[RPBE] NaMnF3 in Pnma: lattice parameter along the a axis = 5.920 angstrom, lattice constant b = 8.286 angstrom, lattice parameter c = 5.720 angstrom; vs measured: a = 5.747, b = 8.004, c = 5.548 Å (diffraction, on the paper's own axes)
[revTPSS] Y-124 (Y-124): lattice parameter along the a axis = 3.873 angstrom, lattice constant b = 26.751 angstrom, lattice parameter c = 3.839 angstrom; vs measured: a = 3.871, b = 27.231, c = 3.84 Å (295 K, diffraction, on the paper's own axes)
[r2SCAN meta-GGA] ZrTiSi2 in Pmm2, at 9 GPa: lattice parameter along the a axis = 3.712 angstrom, lattice constant b = 7.646 angstrom, lattice parameter c = 8.578 angstrom, ρ_calc = 5.326 g/cm3, mean nearest-neighbor separation = 2.646 angstrom, min. Ti–1NN distance = 2.602 angstrom
[HSE06 hybrid DFT] zinc blende beryllium telluride: lattice parameter along the a axis = 5.630 angstrom, ρ_calc = 5.085 g/cm3, mean nearest-neighbor separation = 2.438 angstrom, min. Be–1NN distance = 2.438 angstrom, longest Be bond length in the first coordination shell = 2.438 angstrom; vs measured: a = 5.626 Å (sphalerite, 298 K), density 5.09 g/cm³ (zincblende, calculated (X-ray) density)
[r²SCAN+D3(BJ)] tungsten thiotetrachloride in P-1, at 1 GPa: lattice parameter along the a axis = 5.928 angstrom, lattice constant b = 6.747 angstrom, lattice parameter c = 8.027 angstrom, ρ_calc = 4.095 g/cm3, mean nearest-neighbor separation = 2.227 angstrom, min. S–1NN distance = 2.081 angstrom; vs measured: WSCl4 (P-1): a = 6.092 Å (single crystal, single-crystal X-ray diffraction, on the paper's own axes); WSCl4 (P-1) at ambient pressure: density 3.76 g/cm³ (single crystal, X-ray density, X-ray diffraction)
[r2SCAN meta-GGA] Ca5Ag2Al in Fmmm, aluminum-site tin (Sn_{Al}), 1 in 4: lattice parameter along the a axis = 11.35 angstrom, lattice constant b = 11.37 angstrom, lattice parameter c = 14.83 angstrom, avg. dopant–NN distance (10 neighbors) = 3.437 angstrom, volumetric strain based on volume per atom = 0.179 %
[DFT (PBEsol)] Rb2KAu3Bi2 in R-3m, at 3 GPa: lattice parameter along the a axis = 6.073 angstrom, lattice parameter c = 21.60 angstrom, ρ_calc = 8.802 g/cm3, mean nearest-neighbor separation = 3.039 angstrom, min. K–1NN distance = 3.803 angstrom, longest K bond length in the first coordination shell = 4.004 angstrom
[HSE06 hybrid DFT] CdZn2STe2 in C222: lattice parameter along the a axis = 4.253 angstrom, lattice constant b = 7.225 angstrom, lattice parameter c = 9.709 angstrom, ρ_calc = 5.904 g/cm3, mean nearest-neighbor separation = 2.607 angstrom, min. Zn–1NN distance = 2.491 angstrom
[r2SCAN meta-GGA] Tl6SI4 in P4/mnc: lattice parameter along the a axis = 9.333 angstrom, lattice parameter c = 9.801 angstrom; vs measured: a = 9.176, c = 9.588 Å (293 K, diffraction)
[r2SCAN meta-GGA] α-tungsten carbide, tungsten-site magnesium (Mg_{W}), 2.78% Mg: lattice parameter along the a axis = 2.918 angstrom, lattice parameter c = 2.832 angstrom, avg. dopant–NN distance (6 neighbors) = 2.292 angstrom, volumetric strain based on volume per atom = 0.236 %
[r2SCAN meta-GGA] Sc2Ni5Cu5 in Pmmm, La substituting for Sc (next to 10 Cu and 8 Ni), 1 in 4: lattice parameter along the a axis = 3.938 angstrom, lattice constant b = 4.865 angstrom, lattice parameter c = 8.397 angstrom, avg. dopant–NN distance (18 neighbors) = 3.078 angstrom, volumetric strain based on volume per atom = 3.123 %
[HSE06 hybrid DFT] Cs2MnF5 in P4/mmm, manganese-site magnesium (Mg_{Mn}), 1 in 4 (remark: not the ground state): lattice parameter along the a axis = 6.586 angstrom, lattice parameter c = 4.156 angstrom, avg. dopant–NN distance (4 neighbors) = 1.990 angstrom, volumetric strain based on volume per atom = 0.615 %
[HSE06 hybrid DFT] Li2Au2SeS in C2/m, +1% biaxial strain in the (010) plane (remark: doubtful: two programs disagree under PBEsol): lattice parameter along the a axis = 10.72 angstrom, lattice constant b = 4.581 angstrom, lattice parameter c = 11.82 angstrom, longest Li bond length in the first coordination shell = 3.068 angstrom, strain perpendicular to the (010) plane = -0.976 %
[r²SCAN+rVV10] lakargiite (calcium zirconate): lattice parameter along the a axis = 5.758 angstrom, lattice constant b = 7.990 angstrom, lattice parameter c = 5.563 angstrom; vs measured: a = 4.02 Å (perovskite, on the paper's own axes)
[HSEsol] thallium chloride in Pm-3m: lattice parameter along the a axis = 3.784 angstrom; vs measured: a = 3.843 Å (CsCl type (B2))
[r2SCAN meta-GGA] K2NiF4-type Rb2NiF4, nickel-site copper (Cu_{Ni}), 1 in 4: lattice parameter along the a axis = 4.111 angstrom, lattice parameter c = 13.58 angstrom, avg. dopant–NN distance (6 neighbors) = 2.040 angstrom, volumetric strain based on volume per atom = 0.895 %